Calculated properties

When As on Si's site next to Zr on Si's site in α-quartz SiO2 in P3221 is calculated with DFT-HSE06 (remark: the host may rearrange around As_Si–Zr_Si(-1)), the metastable transition level above valence band (0/-1) is 3.70 eV and the metastable transition level below conduction band (0/-1) is 4.08 eV.

When AlCa₃Mg in Cmcm is calculated with DFT-r2SCAN, the states at the Fermi level per eV per atom of its element (Ca 3d) is 0.57 and the states at the Fermi level per eV per atom of its element (Al 3p) is 0.75.

When CsH₄I₃ in C2/m is calculated with r2SCAN+rVV10, the layer thickness between outermost nuclei is 5.97 Å, the layer spacing in the crystal is 7.91 Å and the shortest contact between layers is 3.32 Å.

When Cl₆Mn₂Sn in P-31m is calculated with r2SCAN+U+rVV10, the volume is 25 Å³ per atom.

We ran DFT-r2SCAN on O₇Sn₂Tb₂ in Fd-3m and found that its electrons per atom (filled shells, Tb 5d) is 1.1, its band centre from the valence band top (filled shells, Tb 5d) is -2.47 eV, its electrons per atom (filled shells, Sn 5s) is 0.6, its band centre from the valence band top (filled shells, Sn 5s) is -6.13 eV, its electrons per atom (filled shells, Sn 5p) is 0.9 and its band centre from the valence band top (filled shells, Sn 5p) is -3.59 eV.

When V_O (q = 0) in AlO₈Sr₄Ta in Cmmm (O-rich chemical potentials, position 4i, (x, y, z) = (0, 0.16, 0)) is calculated with DFT-r2SCAN, the unrelaxed formation energy is 6.84 eV and the change of net moment is 0.0 μB.

When CdCsScSe₃ in P2₁/m is calculated with r2SCAN+rVV10, the calculated least direct gap is 2.07 eV.

When InLa₂Zn₅ in Cmcm is calculated with DFT-r2SCAN, the mean Bader charge (La) is 1.42 e, the mean Bader charge (Zn) is -0.39 e and the mean Bader charge (In) is -0.90 e.

When C7H15NO3 in P21 is calculated with r2SCAN + spin-orbit coupling, the valence spin splitting is 0.00 meV and the conduction spin splitting is 0.00 meV.

We ran r2SCAN+U shifted to the HSE06 gap on FeAu2InO6 in C2/c and found that its calculated onset above band gap is 0.23 eV, its onset of direct absorption at 10 per μm is 3.40 eV, its direct absorption at 589 nm is 0.00 per μm and its efficiency of an ideal solar cell 0.5 μm thick by direct absorption is 11.0 %.

We ran DFT-r2SCAN on Al₂Au₅ in C2/c and found that its electrons per atom (filled shells, Au 5d) is 9.7, its band centre from the Fermi level (filled shells, Au 5d) is -5.03 eV, its electrons per atom (filled shells, Al 3p) is 2.5 and its band centre from the Fermi level (filled shells, Al 3p) is -4.36 eV.

We ran r2SCAN+rVV10 on BaGa₄Se₇ in Pmn2₁ and found that its volume is 26 Å³ per atom. As measured, BaGa4Se7 (Pc) has a volume of 26.01 Å³/atom (93 K, diffraction).